DFT results

When LiSc2NbO6 in R3 (+3% biaxial strain in the (0001) plane) is calculated with HSE06+BSE, the binding energy E_b of the lowest-energy direct exciton is 1.086 eV, the spectral position of the lowest-energy bright exciton is 4.534 eV and the BSE refractive index at 589 nm is 2.200.

We ran r2SCAN on SrZrO3 in Pnma (remark: a coarse k-mesh leaves it low) and found that its ε_∞ is 4.2.

We ran r2SCAN on Ga12CoLa4 in Im-3m, cubic and found that its 4s-projected electron count per Ga site in the occupied bands is 1.1, its centroid of the occupied Ga 4s PDOS (E_F = 0) is -5.79 eV, its 4p-projected electron count per Ga site in the occupied bands is 1.9 and its centroid of the occupied Ga 4p PDOS (E_F = 0) is -2.85 eV.

We ran r2SCAN+U on SnCrNi2O6 in R3, rhombohedral and found that its electronic density of states N(E_F) with SO coupling is 0.35 per eV per atom.

We ran Boltzmann equation in the hybrid HSE06 on AgCuMg2Sb2 in I-4c2, tetragonal (temperature: 300) (remark: k-mesh untested) and found that its direction-averaged lattice thermal conductivity κ_lat at 300 K from the HSE06 phonon BTE is 0.88 W/mK, its smallest eigenvalue of κ_lat (HSE06, phonon BTE, T = 300 K) is 0.85 W/mK and its lattice thermal conductivity anisotropy ratio κ_max/κ_min at 300 K (BTE, HSE06) is 1.05.

We ran mBJ on pyrite-type osmium ditelluride (r²SCAN-relaxed geometry) and found that its calculated E_g^dir is 0.23 eV.

We ran r2SCAN on iron interstitial defect at the interface of SiO2 with silicon (001), graded model (impurity sheet density 1.69×10¹⁴ cm⁻²) (remark: an idealized interface; this method failed its lab check) and found that its E_seg (from bulk Si) is 0.08 eV and its upward shift of the SiO2 band edges relative to silicon caused by the dopant is -0.12 eV.

We ran r2SCAN on the (100) face of PtIr3 in I4/mmm, tetragonal (d_slab = 5.8 Å) and found that its electron work function is 5.55 eV.

When Ni2ScYB2C2 in P4mm, tetragonal is calculated with r2SCAN, the real part of the dielectric constant at a wavelength of 633 nm is 4.2 and the imaginary part of the dielectric constant at a wavelength of 633 nm is 22.

We ran Ziman's formula (on r2SCAN's electron-phonon coupling, with PBEsol's spin-orbit correction) on TaTi7C8 in Fm-3m, cubic and found that its r2SCAN phonon-limited temperature coefficient of resistivity α at 300 K with any correction for spin-orbit coupling is 0.532 % per K.

We ran r2SCAN+rVV10 on AgLaBr4 in C2/m, monoclinic and found that its 4d-projected electron count per Ag site in the occupied bands is 9.9, its normalized first moment of the occupied Ag 4d projected density of states about the VBM is -2.21 eV, its 5d-projected electron count per La site in the occupied bands is 1.6, its 4f-projected electron count per La site in the occupied bands is 0.2, its normalized first moment of the occupied La 4f projected density of states about the VBM is -1.85 eV and its 4p-projected electron count per Br site in the occupied bands is 5.4.

When Ti2CoGa2 in I41/amd is calculated with r2SCAN, the magnetic moment per atom is 0.13 μB per atom.

When ErNiSb(110) on a barium metaplumbate (121) substrate is calculated with r2SCAN+rVV10, the work of separation W_sep is 3.74 J m⁻² and the shortest film–substrate distance is 1.97 Å.

When mixed-valence perovskite AuCsCl3 is calculated with HSE06, the ε_∞ is 6.91, the real part of the refractive index is 2.63, the birefringence is 1.136, the optical reflectivity at photon energies below E_g is 0.201 and the α_e is 23.0 Å³ per formula unit.

We ran r2SCAN on Mn7V2Nb3 in R3m, rhombohedral and found that its G is 93 GPa and its tensile modulus is 227 GPa.

When AlCuTeS in I2_12_12_1, orthorhombic is calculated with r2SCAN, the formation energy relative to the convex hull is 71 meV/atom, the E_coh is 3.80 eV/atom, the calculated density is 4.60 g/cm3 and the ΔH_f (incl. SOC) is -0.621 eV/atom.

When ScCu2Se3 in C2/m, monoclinic is calculated with r2SCAN, the 3d-projected electron count per Cu site in the occupied bands is 9.7, the centroid of the occupied Cu 3d PDOS (E_F = 0) is -2.34 eV, the 3d-projected electron count per Sc site in the occupied bands is 1.7, the 4p-projected electron count per Se site in the occupied bands is 4.7 and the centroid of the occupied Se 4p PDOS (E_F = 0) is -2.89 eV.

We ran rVV10 on rock-salt europium monoxide and found that its volume per atom is 16.2 Å3/atom. Measurements on EuO (Fm-3m) find a volume of 17.01 Å³/atom (diffraction).

We ran r2SCAN on Rh2Y6O in P2_1/c, monoclinic and found that its saturation magnetisation μ_0M_s is 0.028 T and its spin polarization of the density of states at the Fermi level is 4 %.

We ran r2SCAN on Pt3BaGeP in Cmcm, orthorhombic and found that its Im ε_inter at ħω = 3 eV is 13 and its Im ε_inter at ħω = 5 eV is 6.6.

We ran PBEsol on NbVBr6 in Fm-3m and found that its ΔE_f is -0.80 eV/atom.

When the (101) face of ZnPr2BaO5 in I4/mcm, tetragonal (top layer a half-occupied layer of O, then Pr, from the bulk band edges) is calculated with r2SCAN (remark: 4f levels left out), the conduction band minimum below the vacuum level is 1.89 eV.

When a self-trapped hole (STH) in fergusonite lutetium niobate in C2/c, monoclinic is calculated with r2SCAN, the trapping energy E_trap is 0.30 eV, the E_t − E_v is 1.17 eV and the lattice deformation energy is 0.87 eV.

When Cd2SnPbGe2P2As2 in P1 (+1.6% biaxial strain in the (100) plane, other dimensions held) is calculated with r2SCAN, the DOS near E_F (about ±0.2 eV) is 0.071 states/eV per atom, the E(ε) − E(0) is 4.778 meV/atom and the mean biaxial stress (tension positive) is 1.860 GPa.